Calculations on Sr2CrRuO6 [P4/mcc] with r²SCAN+U yield a largest atomic moment of 2.25 μB, a magnetisation of 0.00 T and a lead of parallel spins over the best other order of -213 meV per magnetic atom. Calculations on trigonal MgCdBeS3 [P3m1, #156] with PET-OMAD-S (machine-learned potential) yield a lowest optical phonon at the zone centre (negative if imaginary) of 43.05 cm⁻¹, a mean lattice thermal conductivity at 300 K of 6.530 W/(m K), a lattice thermal conductivity across the c axis at 300 K of 8.222 W/(m K), a lattice thermal conductivity along the c axis at 300 K of 3.146 W/(m K) and a mean lattice thermal conductivity at 300 K with a single isotope of each element of 6.710 W/(m K). Calculations on hexagonal IrTeCl [P63mc, #186] (start: r²SCAN) with GW (G0W0@r²SCAN) yield a calculated band gap of 2.17 eV. With DFT (PBEsol), we obtain for AlB2-type ZrB2 [P6/mmm] a bulk modulus of 251 GPa. Experiment gives it a bulk modulus of 240.1 GPa (single crystal, 300 K, rectangular parallelepiped resonance). With r²SCAN+D3(BJ), we obtain for a sheet of W4Se7S [R3m] (2 layers) a cleavage energy of 0.46 J/m2. Calculations on rhombohedral CSi13 [R3, #146] with DFT (PBEsol) (remark: doubtful) yield a static dielectric constant of 14.6. With r2SCAN meta-GGA, we obtain for orthorhombic Nb3Al (triniobium aluminide) [Immm, #71] a density of states within about 0.2 eV of the Fermi level of 0.913 states/eV per atom, a mean Fermi velocity of 3.427 10⁵ m/s, a Drude plasma energy (mean over directions) of 4.545 eV and a resistivity times mean free path, ρλ (mean over directions) of 9.895 10⁻¹⁶ Ω m². With DFT (PBE), we obtain for orthorhombic HfFeP [Pnma, #62] a magnetic moment of 0.00 μB/atom. Calculations on rhombohedral LiAlS2 (lithium aluminum disulfide) [R-3m, #166] with DFT-LDA yield a depth of absorption at 30.4 nm by TDDFT of 394.7 nm, a depth of absorption at 58.4 nm by TDDFT of 18.6 nm, a reflectance at 30.4 nm by TDDFT of 0.25 %, a reflectance at 58.4 nm by TDDFT of 12.5 % and a depth of absorption at 30.4 nm over that at 58.4 nm of 21.2. Calculations on a two-dimensional crystal of 4H-tin disulfide (2-layer slab) with CHGNet 0.3.0+D3(BJ) (machine-learned potential) yield a cleavage energy of 0.37 J/m2. With r2SCAN meta-GGA, we obtain for tetragonal Rb2AgCuF6 [P4/mmm, #123] a density of 4.99 g/cm³, an energy above competing phases of 12 meV/atom, a cohesive energy of 3.59 eV/atom and a states at Fermi level of 0.10 per eV per atom. Calculations on hexagonal NbVSi [P-62m, #189] with r2SCAN meta-GGA yield a largest atomic moment of 1.24 μB, a magnetisation of 0.33 T, a size of the spin polarisation at Fermi level of 19 % and a lead of parallel spins over the best other order of 128 meV per magnetic atom. Calculations on orthorhombic TcCo3P2 [Pmc21, #26] with r²SCAN+rVV10 yield a largest atomic moment of 1.41 μB, a magnetisation of 0.50 T, a size of the spin polarisation at Fermi level of 39 % and a lead of parallel spins over the best other order of 14.9 meV per magnetic atom. Calculations on florenskyite (TiFeP) (spin polarisation off) with r2SCAN meta-GGA yield a density of 6.18 g/cm³, a cohesive energy of 5.21 eV/atom and a states at Fermi level of 0.804 per eV per atom. With DFT (PBE), we obtain for orthorhombic KAuO2 (potassium aurate) [Cmcm, #63] a density of 5.40 g/cm³, an energy above competing phases of -157 meV/atom and a cohesive energy of 3.37 eV/atom. When KAuO2 (Pmmm) is measured, the density is 7.06 g/cm³ (X-ray powder diffraction). With r2SCAN meta-GGA, we obtain for trigonal Cr2CCl2 [P-3m1, #164] a formation energy of -0.83 eV/atom. With r²SCAN+rVV10, we obtain for ZrCuSiAs-type LaZnAsO a volume of 18.7 Å³/atom. With r²SCAN+rVV10, we obtain for BiPtS [C2/c] a density of 10.00 g/cm³, an energy above competing phases of 243 meV/atom and a cohesive energy of 4.08 eV/atom. Calculations on K2Li3InS4 [Ibam] with r2SCAN meta-GGA yield a volume of 22.4 Å³/atom. With r2SCAN meta-GGA, we obtain for hexagonal Ti4NbS5 [P-6m2, #187] a magnetic moment of 0.00 μB/atom. With HSE06 hybrid DFT, we obtain for monoclinic KVO3 (potassium metavanadate) [C2/m, #12] a calculated band gap of 4.63 eV. Experiment gives KVO3 (Pbcm) a band gap of 3.1 eV (powder, 295 K, diffuse reflectance). Calculations on hexagonal KSr(CO3)F (potassium strontium carbonate fluoride) [P-6m2, #187] with r2SCAN meta-GGA yield a magnetic moment of 0.00 μB/atom. Calculations on rhombohedral BiInTeSe2 [R3m, #160] with HSE06+D3 yield a volume of 27.0 Å³/atom. Calculations on cubic MgNi3H [Pm-3m, #221] with r2SCAN meta-GGA yield a largest atomic moment of 0.32 μB, a magnetisation of 0.19 T, a size of the spin polarisation at Fermi level of 80 % and a lead of parallel spins over the best other order of 21 meV per magnetic atom.